PBEsol+D3 run on BiNS2F6 (space group Cmmm), +2.25% shear strain between [100] and [010] (remark: doubtful) finished: electron effective mass = 1.30 m0
r²SCAN run on NiAlP (space group F-43m) finished: cell volume per atom = 13.4 Å³ per atom
r²SCAN run on VAu2 (space group Cmcm) finished: cell volume per atom = 16.8 Å³ per atom; vs measured: volume = 15.93 Å³/atom (diffraction)
r2SCAN+U+rVV10 run on CdMnBr4 (space group R-3m) finished: magnetic transition temperature from mean-field theory (MFT) = 15 K, Curie–Weiss θ = 15 K, spin-wave bandwidth = 2.7 meV
r2SCAN + spin-orbit coupling run on ordered Hg0.5Zn0.5Se (space group P-4m2) (remark: The undoped crystal's own electrons and holes change the coefficient by 10 μV/K or more up to 10¹⁸ per cm³ at 600 K and up to 10¹⁹ at 900 K, and the second set's often at heavier doping and lower temperature too. Those values, of which some even have their sign reversed, hang on the gap, and on giving electrons and holes the same relaxation time. r2SCAN usually makes a gap too narrow. HSE06 gives these bands a gap of 0.79 eV) finished: undoped electrical conductivity over relaxation time along the a axis at 300 K = 0.0024 ×10¹⁸ per Ω m s, undoped electrical conductivity over relaxation time along the a axis at 600 K = 0.15 ×10¹⁸ per Ω m s, undoped electrical conductivity over relaxation time along the a axis at 900 K = 0.69 ×10¹⁸ per Ω m s, c-axis electrical conductivity per relaxation time σ/τ of the undoped material at 300 K = 0.0015 ×10¹⁸ per Ω m s, c-axis electrical conductivity per relaxation time σ/τ of the undoped material at 600 K = 0.099 ×10¹⁸ per Ω m s, c-axis electrical conductivity per relaxation time σ/τ of the undoped material at 900 K = 0.50 ×10¹⁸ per Ω m s
r²SCAN run on y-yttrium disilicate, neutral vacancy on the yttrium sublattice, Y-rich finished: formation energy of the unrelaxed defect = 17.46 eV, ΔM_net = 3 μB
linear response in r2SCAN run on Zr2NbC3 (space group P63/mmc), spin-orbit: if heavy finished: r2SCAN electron-phonon coupling constant λ including any spin-orbit correction = 1.12
r2SCAN with HSE06 band edges run on potassium beryllium phosphate (space group Pna21), vacancy on the potassium sublattice (remark: further charges may be stable) finished: 0–0 transition energy for electron capture starting from charge state 0 = 5.50 eV, relaxation energy E_rel (electron capture, initial charge 0) = 1.49 eV, ⟨ħω⟩ (e⁻ capture, initial q = 0) = 91 meV, lower-bound Huang-Rhys factor for capture of an electron by the defect with charge 0 = 16.4, classical NMP barrier (e⁻ capture, initial charge state 0) = 2.69 eV, peak emission energy Eem for electron capture at charge 0 (if radiative) = 4.01 eV